Calculated properties

r2SCAN+rVV10 gives orthorhombic RbLaTeBr$_2$ (space group Cmcm) a b-axis hole effective mass of 9.8 m_0, an a-axis hole effective mass of 10 m_0 and an effective mass of holes in the c direction of 23 m_0.
r2SCAN meta-GGA predicts that PbFCl-type TbOCl has a bulk modulus divided by modulus of rigidity of 2.08, a longitudinal sound velocity of 4.51 km s⁻¹, a transverse acoustic velocity of 2.44 km s⁻¹, a Debye sound velocity v$_D$ of 2.72 km s⁻¹, a T$_D$ of 315 K and a glass limit of κ$_{lat}$ of 0.79 W/(m K).
HSE06 hybrid DFT predicts that a germanium vacancy in triclinic ordered Ge$_{0.1875}$Si$_{0.8125}$ (space group P1) (site at 0.5 0.82 0.06, multiplicity 1, Wyckoff letter a) (remark: further charges may be stable) has a transition level ε(+/0) measured from the VBM of 0.21 eV, a transition level ε(+/0) measured down from the CBM of 0.89 eV, a transition level ε(0/-) measured from the VBM of 0.72 eV, a transition level ε(0/-) measured down from the CBM of 0.38 eV, a transition level ε(-/2-) measured from the VBM of 1.08 eV and a transition level ε(-/2-) measured down from the CBM of 0.02 eV.
r2SCAN meta-GGA predicts that Y6N5 (space group C2/m) has a ΔH$_f$ of -1.8 eV atom⁻¹.
r2SCAN+rVV10 predicts that the (114) surface of Os5Ga2Si6 (space group I4122) (remark: perhaps lowered by a distortion) has a surface energy σ of 2.4 J/m^2.
r2SCAN+rVV10 gives CdTeO3 (space group Pbca) an atomic volume of 16 Å3/atom. Experimentally, CdTeO3 (Pnma) has a volume of 14.95 Å³/atom (293 K, diffraction).
r2SCAN meta-GGA predicts that orthorhombic Co$_3$Pd$_3$Pt$_2$ (space group Cmmm) has a platinum site moment of 0.41 Bohr magnetons.
r2SCAN meta-GGA predicts that La8CoRuPt2 (space group P2/m) has a bulk modulus K of 23 GPa.
r2SCAN meta-GGA predicts that cubic Eu$_2$FeH$_6$ (space group Fm-3m) has a net magnetization of 1.70 T.
r2SCAN meta-GGA gives orthorhombic Na$_2$GeP$_2$ (space group Ibam) an energy above the convex hull of 33 meV atom⁻¹, a cohesive energy of the solid of 2.95 eV atom⁻¹ and a density of 2.60 g cm⁻³.
HSE06 hybrid DFT predicts that monoclinic C$_{11}$H$_{18}$BNO$_5$ (space group P2$_1$) has a computed smallest valence-to-conduction band separation at the same k-point of 5.09 eV and a computed E$_{gap}$ with SO coupling of 5.00 eV.
r2SCAN meta-GGA gives CdSO4·H2O (space group P21/c) (at 300 K) a cubic force at classical thermal amplitudes (% of harmonic) of 15.